Simulation summary

LiTi₃N₄ (lithium titanium nitride) (space group Cmmm) | PET-OMAD | rise of pressure for each kelvin at fixed volume and 300 K by a learned potential 5.21 MPa/K
Cl₄O₃S₂ (space group P-1) | r²SCAN+D4 | density 2.25 g/cm³ | energy above competing phases 66 meV/atom
MgPt₅Si (magnesium platinum silicide) (space group P4/mmm) | r²SCAN | phonon-limited resistivity at 300 K along the best direction in r2SCAN 13.13 μΩ cm | ratio of the highest to the lowest resistivity by direction in r2SCAN 1.07 | phonon-limited resistivity at 77 K by Ziman's formula in r2SCAN 2.62 μΩ cm | rise of the phonon-limited resistivity with temperature at 300 K in r2SCAN 0.35 % per K | Drude lifetime of the electrons at 300 K in r2SCAN 12.0 fs | plasma energy in r2SCAN 5.45 eV
Ba₃SrO₄ (barium strontium oxide) (space group Pm-3m) | GGA-PBE (remark: doubtful: it includes the strain energy of another functional's geometry) | energy of mixing from SrO and BaO in the Fm-3m structure 30.87 meV/atom
α-quartz GeO₂ | PET-OMat-S (machine-learned potential) | lowest optical phonon at the zone centre (negative if imaginary) 116.3 cm⁻¹ | mean lattice thermal conductivity at 300 K 7.164 W/(m K) | lattice thermal conductivity across the c axis at 300 K 5.397 W/(m K) | lattice thermal conductivity along the c axis at 300 K 10.70 W/(m K) | mean lattice thermal conductivity at 300 K with a single isotope of each element 7.248 W/(m K); vs expt.: GeO2 (P42/mnm): thermal conductivity 52.9 W/(m K) (film, 1100 nm, along c, 300 K, time-domain thermoreflectance)
wurtzite SZn (space group P6₃mc), +1.6% (0001) biaxial strain, out-of-plane dimension fixed | PET-OMat-S (machine-learned potential) | energy relative to the unstrained cell 5.424 meV/atom | mean in-plane stress, positive in tension 2.512 GPa
Y₂FeAl₃ intermetallic (space group R-3m) | r²SCAN | largest atomic moment 2.86 μB | magnetisation 0.27 T | size of the spin polarisation at Fermi level 19 % | lead of parallel spins over the best other order 15 meV per magnetic atom
SrPd₅ intermetallic (space group P6/mmm) | PET-OMAD-S (machine-learned potential) | bulk modulus 126 GPa